Simulation summary

formula & space group & case & method & result & measured \\
\hline
mullite-type Bi2Al4O9 & - & (010) slab, Bi (out of BiAl) termination above 2 O, Al (out of BiAl), O, O, Al2O, O, O, BiAl, 2 O, 2 O, BiAl and O & r²SCAN & outward shift δz of outer Bi atoms with respect to mid-slab -0.12 Å & - \\
Ti2SnRu3O12 & I4_1md & - & HSE06 & HSE06 mean altermagnetic band splitting 0.103 eV & - \\
Cs4Tc6S13 & C2/c & - & HSE06 & calculated energy gap 1.69 eV & - \\
Ba2V2Te2O11 & P21/m & - & revPBE & atomic volume 18.0 Å3/atom & volume = 16.18 Å³/atom (293 K, diffraction) \\